Computed values

[DFT-PBE] KAu2O4 (I41/a): ΔHf = -0.5 eV per atom
[DFT-r2SCAN] ScHfF7 (Cmmm): D_calc = 4.77 g/cc, crystal binding energy relative to isolated atoms = 5.96 eV per atom
[at 0 K, the Pockels tensor] spodumene (LiAlSi2O6): maximum rij^S = 0.00 pm/V, maximum clamped EO figure of merit n³r/εr (εr in the field direction) = 0.00 pm/V, clamped n³r along the optimal direction = 0.0 pm/V
[r2SCAN+rVV10] Mn2CrTe3 (P6_322): maximum atomic magnetic moment μ_max = 4.38 μ_B, volume magnetization μ0M = 0.33 T, magnitude of the spin polarisation P at the Fermi energy = 100 %, min(E_non-FM) − EFM = -85 meV per magnetic atom
[PBE+D3] Na2Se (Fm-3m), using the Na2S cell parameters: hole effective mass mh* harmonically averaged over directions = 0.760 m0
[DFT-PBEsol] roquesite (CuInS2): mean atomic volume = 21 Å³/atom; vs experimental value: volume 21.20 Å³/atom (diffraction)
[r2SCAN+rVV10] Li3TeS3Cl (R3m): total magnetic moment per atom = 0.0 μ_B/atom
[DFT-PBE] Sb4Te2Se (R-3m): D_calc = 6.10 g/cc, energy above the convex hull of competing phases = 5 meV/atom, crystal binding energy relative to isolated atoms = 2.73 eV per atom, DOS(EF) = 0.025 per eV per atom
[r2SCAN+U] V3As4O15 (P1): D_calc = 3.77 g/cc, energy above the convex hull of competing phases = 43 meV/atom
[SCAN] L12 Pt3Sn: ΔHf = -0.4 eV per atom; vs experimental value: formation enthalpy -200 kJ/mol (at 298 K, by direct calorimetry)
[PBE+U] BaSrTi2O6 (Amm2), +4.5% biaxial strain in the (001) plane, other dimensions held: computed lowest direct band-gap energy E_dir = 2.787 eV; vs experimental value: BaSrTi2O6 (alloy, Pm-3m): smallest direct gap 3.96 eV (film, optical transmittance)
[DFT-r2SCAN] LuCo4B4 (P42/n) (remark: the magnetic order is undecided): total magnetic moment per atom = 0.0 μ_B/atom